PBE gives AuCu3-type ScIn3 (Pm-3m) (remark: doubtful) an average Fermi velocity of 6.518 10⁵ m/s.
PBE gives rhombohedral Al4C3 (+1.6% strain applied along the [0001] axis) a calculated energy band gap of 1.30 eV. As measured, unstrained Al4C3 (R-3m) has a band gap of 2.0 eV (approximate value).
BLYP gives rock-salt ZrC (Fm-3m) a volume per atom of 13.5 Å3/atom. Experiment gives it a volume of 12.98 Å³/atom (298 K, diffraction).
r2SCAN predicts that rhombohedral Li2Mg2In (R3m, #160) (non-spin-polarized) has a ρ of 3.00 g/cm³ and a density of states at the Fermi level of 0.249 per eV per atom.
PBE+D3(BJ) gives HfS2 (P63mc) a lowest ω_opt(Γ) (< 0 if imaginary) of 19.96 cm^-1 and a one-third of the trace of the high-frequency dielectric tensor of 8.727. In the lab, HfS2 (CdI2 type, P-3m1) shows an electronic permittivity of 6.2 (in the basal plane, 298 K, infrared reflectance).
HSE06+D3 predicts that rhombohedral CdS (R-3m, #166) has a volume per atom of 23.8 Å3/atom. When CdS (F-43m) is measured, the volume is 24.81 Å³/atom (diffraction).
PBEsol predicts that tetragonal FeGa2S4 (P-42m, #111) (remark: not the ground state) has a formation enthalpy of -0.57 eV/atom.
r2SCAN predicts that monoclinic TlBiBrCl5 (C2/m, #12) has an electronic part of the relative permittivity at the r²SCAN level of 4.94.
LAK predicts that TaCr5N6 (P-6m2) has a calculated energy band gap of 0.00 eV.
r2SCAN predicts that tetragonal NbMo2O6 (P42/mnm, #136) has a maximum local magnetic moment of 0.86 μB, a μ_0M_s of 0.00 T and a magnitude of the spin polarisation of the Fermi-level density of states of 0.0 %.
GW (G₀W₀@PBE) predicts that tetragonal ordered Zr0.75Ti0.25O2 (P-4m2, #115) has a calculated direct band gap of 3.883 eV.
r2SCAN gives monoclinic NaYHgS3 (P21/m, #11) an ion-clamped dielectric constant of 5.46.
PBE predicts that tetragonal RePt2 (I4/mmm, #139) has a net magnetic moment μ of 0.00 μB/atom.
HSE06 predicts that Ba2AlSbO6 (Fm-3m) has a volume per atom of 12.6 Å3/atom.
r²SCAN+D4 gives trigonal HgP2 (P-3m1, #164) a net magnetic moment μ of 0.00 μB/atom.
r2SCAN gives orthorhombic ScOsP (Pnma, #62) a solar absorptivity of a planar surface of 52 %, a quasi-static Q_LSPR (−ε1/ε2) at 633 nm of 0.00, an optical reflectance for 633 nm light of 48 %, a daylight transmittance at a film thickness of 10 nm of 24 % and a polarization-dependent reflectance difference (633 nm) of 9 points.